CdZnSeTe (I212121), neutral Zn-on-Cd antisite (site 2 of 2), 32-atom cell / optB88-vdW / calculated widest DOS gap near the Fermi level EF: 0.612 eV / calculated occupied-unoccupied gap: 0.612 eV
CuZn2AlTe4 (I-42m), substitutional indium on the aluminum site (In_Al), 1 in 5 / B3LYP / calculated widest DOS gap near the Fermi level EF: 2.098 eV / calculated occupied-unoccupied gap: 2.098 eV
InGa2Al5N8 (P-4m2), neutral gallium on the aluminum site (Ga_Al) (site 2 of 2), 32-atom cell / DSH / calculated widest DOS gap near the Fermi level EF: 4.344 eV / calculated occupied-unoccupied gap: 4.344 eV
HfGe5N8 (R-3m), neutral nitrogen vacancy (V_N) (next to 3 Ge and 1 Hf), 28-atom cell / hybrid DFT (HSE06) / calculated widest DOS gap near the Fermi level EF: 1.313 eV / calculated occupied-unoccupied gap: 0.000 eV
CaGa4O7 (C2/c), P substituting for O (site 1 of 4), 1 in 14 / hybrid DFT (HSE06) (remark: doubtful: the k-mesh, or the interpolation on it, may be too coarse) / calculated widest DOS gap near the Fermi level EF: 0.956 eV / net μ_spin per cell: 0.000 μB / largest atomic spin magnetic moment: 0.000 μB
SrCaSn2O6 (Pmn21) / hybrid DFT (HSE06) / calculated widest DOS gap near the Fermi level EF: 3.883 eV / calculated occupied-unoccupied gap: 3.883 eV
MgCd4HgS6 (Cm), neutral mercury on the cadmium site (Hg_Cd) (site 2 of 4), 36-atom cell / hybrid DFT (HSE06) / calculated widest DOS gap near the Fermi level EF: 1.999 eV / calculated occupied-unoccupied gap: 1.999 eV
GaSe (P-6m2) / HSE06+D3(BJ) / calculated widest DOS gap near the Fermi level EF: 1.693 eV / calculated occupied-unoccupied gap: 1.693 eV [observed: band gap = 2.1 eV (layered bulk, photoluminescence)]
ordered Cs0.4Li0.6I (C2/m) / r²SCAN+D4 / calculated widest DOS gap near the Fermi level EF: 4.543 eV / calculated occupied-unoccupied gap: 4.543 eV
triclinic CuWO4 (P-1), substitutional tellurium on the copper site (Te_Cu), 1 in 4 / PBE0 (remark: not the ground state; doubtful: the cell isn't fully relaxed) / calculated widest DOS gap near the Fermi level EF: 1.115 eV / calculated occupied-unoccupied gap: 1.115 eV / net μ_spin per cell: 1 μB / largest atomic spin magnetic moment: 0.793 μB [observed: undoped CuWO4 (P-1): band gap = 2.3 eV]
zircon ScVO4 / AM05 / calculated widest DOS gap near the Fermi level EF: 2.643 eV / calculated occupied-unoccupied gap: 2.643 eV [observed: optical gap = 3.49 eV (77 K, lowest band of the luminescence excitation spectrum)]
Be3ZnTe4 (P-43m), substitutional boron on the beryllium site (B_Be), 4.17% B / hybrid DFT (HSE06) / calculated widest DOS gap near the Fermi level EF: 2.087 eV / calculated occupied-unoccupied gap: 0.000 eV
Ba2LaNbO6 (C2/m), substitutional indium on the niobium site (In_Nb), 1 in 4 / DD-RSH-CAM / calculated widest DOS gap near the Fermi level EF: 3.542 eV / calculated occupied-unoccupied gap: 0.000 eV
CaPS3 (P21/c), I substituting for S (site 3 of 3), 1 in 24 / r²SCAN+rVV10 / calculated widest DOS gap near the Fermi level EF: 1.502 eV / calculated occupied-unoccupied gap: 0.761 eV
In5Ga3TeSe7 (Pm), neutral selenium vacancy (V_Se) (site 3 of 7), 32-atom cell / GW (G0W0@r²SCAN) / calculated widest DOS gap near the Fermi level EF: 0.988 eV / calculated occupied-unoccupied gap: 0.988 eV
HfV2O7 (Pa-3), substitutional scandium on the hafnium site (Sc_Hf), 1 in 4 / hybrid DFT (HSE06) / calculated widest DOS gap near the Fermi level EF: 3.932 eV / calculated occupied-unoccupied gap: 0.000 eV / net μ_spin per cell: 1 μB / largest atomic spin magnetic moment: 0.083 μB
S (P3_2) / OFR2 / calculated widest DOS gap near the Fermi level EF: 2.061 eV / calculated occupied-unoccupied gap: 2.061 eV [observed: S (Fddd): band gap = 2.5 eV]
RbKFe2Se4 (C2), Ni substituting for Fe (site 2 of 2), 1 in 8 / hybrid DFT (HSE06) / calculated widest DOS gap near the Fermi level EF: 1.406 eV / calculated occupied-unoccupied gap: 1.406 eV / net μ_spin per cell: 2 μB / largest atomic spin magnetic moment: 3.729 μB
HfVO4 (P2/c) / OFR2 / calculated widest DOS gap near the Fermi level EF: 1.510 eV / calculated occupied-unoccupied gap: 0.123 eV
Mg2ZrO4 (I41/amd), F substituting for O, 1 in 16 / r²SCAN0 / calculated widest DOS gap near the Fermi level EF: 3.884 eV / calculated occupied-unoccupied gap: 2.793 eV / net μ_spin per cell: 1 μB / largest atomic spin magnetic moment: 0.230 μB
MnIn2GeO6 (R3), neutral indium vacancy (V_In) (site 2 of 2), 40-atom cell / HISS / calculated widest DOS gap near the Fermi level EF: 3.199 eV / calculated occupied-unoccupied gap: 3.199 eV / net μ_spin per cell: 17 μB / largest atomic spin magnetic moment: 4.402 μB
Pb3SSeTe (C2/m) / hybrid DFT (HSE06) / calculated widest DOS gap near the Fermi level EF: 0.781 eV / calculated occupied-unoccupied gap: 0.781 eV
NaBe4As3 (P4/mmm) / DD-r²SCANH / calculated widest DOS gap near the Fermi level EF: 1.059 eV / calculated occupied-unoccupied gap: 1.059 eV
Rb3PtH5 (P4/mbm) / hybrid DFT (HSE06) / calculated widest DOS gap near the Fermi level EF: 3.681 eV / calculated occupied-unoccupied gap: 3.681 eV